Computed values

compound & symmetry & case & method & remark & γ$_{el}$ [mJ/(mol K²)] & experiment \\
\hline
CrIr & P4/mmm & - & PBEsol+DMFT & - & 5.760 & - \\
Mn2C & No. 58 & - & PBEsol+DMFT & - & 22.224 & - \\
TiFe4Zn & F-43m & +1.6% biaxial strain in the (110) plane & PBEsol+DMFT & - & 75.06 & - \\
B$_{4}$Cr$_{2}$Zr & Immm & - & PBEsol+DMFT & - & 16.751 & - \\
S$_{3}$Se$_{3}$VW$_{2}$ & Cm & - & PBEsol+DMFT & - & 12.861 & - \\
MoCo5PtAl & Amm2 & - & PBEsol+DMFT & - & 40.424 & - \\
AlRh$_{3}$ & Pm$\bar{3}$m & - & PBEsol+DMFT & - & 9.276 & - \\
diiron boride (Fe2B) & I4/mcm & -2.4% biaxial strain parallel to (001) & PBEsol+DMFT & - & 24.954 & unstrained Fe2B (I4/mcm): Sommerfeld coefficient 10.641 mJ/(mol K²) \\
CrCu$_{3}$Te$_{4}$ & P$\bar{4}$3m & - & PBEsol+DMFT & - & 68.632 & - \\
full-Heusler HfNi$_{2}$Sn & - & - & PBEsol+DMFT & - & 5.032 & Sommerfeld coefficient 6.36 mJ/(mol K²) (Heusler) \\
MgO$_{8}$Ti$_{4}$ & F$\bar{4}$3m & (0 0 1) facet, 4.2 Å slab & PBEsol+DMFT & - & 28.44 & - \\
As$_{2}$La$_{2}$O$_{2}$PdZn & P$\bar{4}$m2 & uniaxial [100] strain of +0.8% & PBEsol+DMFT & - & 10.000 & - \\
ZnMoS4 & P2/c & - & PBEsol+DMFT & - & 0.996 & - \\
titanium disilicide (TiSi2) & P2$_{1}$/m & - & PBEsol+DMFT & doubtful: the k-mesh, or the interpolation on it, may be too coarse & 1.797 & TiSi2 (Fddd): Sommerfeld coefficient 3.36 mJ/(mol K²) (from 1.6 to 22 K, from the heat capacity, on a single crystal) \\
MgNiZn$_{5}$ & P4/mmm & - & PBEsol+DMFT & - & 5.859 & - \\
D022 niobium trialuminide (NbAl3) & I4/mmm & sheared by +1.5% between the [100] and [001] axes & PBEsol+DMFT & - & 1.544 & - \\
AsPd$_{2}$SnSr & Fmm2 & - & PBEsol+DMFT & - & 4.270 & - \\
CaNiSi$_{2}$ & P6$_{3}$/mmc & - & PBEsol+DMFT & - & 2.844 & - \\
La4RhCu3 & Pmm2 & - & PBEsol+DMFT & - & 15.696 & - \\
MoTa$_{6}$ & I4/mmm & pressurized to 3 GPa & PBEsol+DMFT & - & 20.986 & - \\
RhAgCuAl5 & P3m1 & - & PBEsol+DMFT & - & 6.064 & - \\
CaRhCoP2 & I-4m2 & -0.75% biaxial strain in the (100) plane & PBEsol+DMFT & - & 9.510 & - \\
YScFe2CGe2 & Cm & (010) surface, 7.7 Å film & PBEsol+DMFT & - & 24.829 & - \\
AsCaFRh & P4/nmm & - & PBEsol+DMFT & - & 6.092 & - \\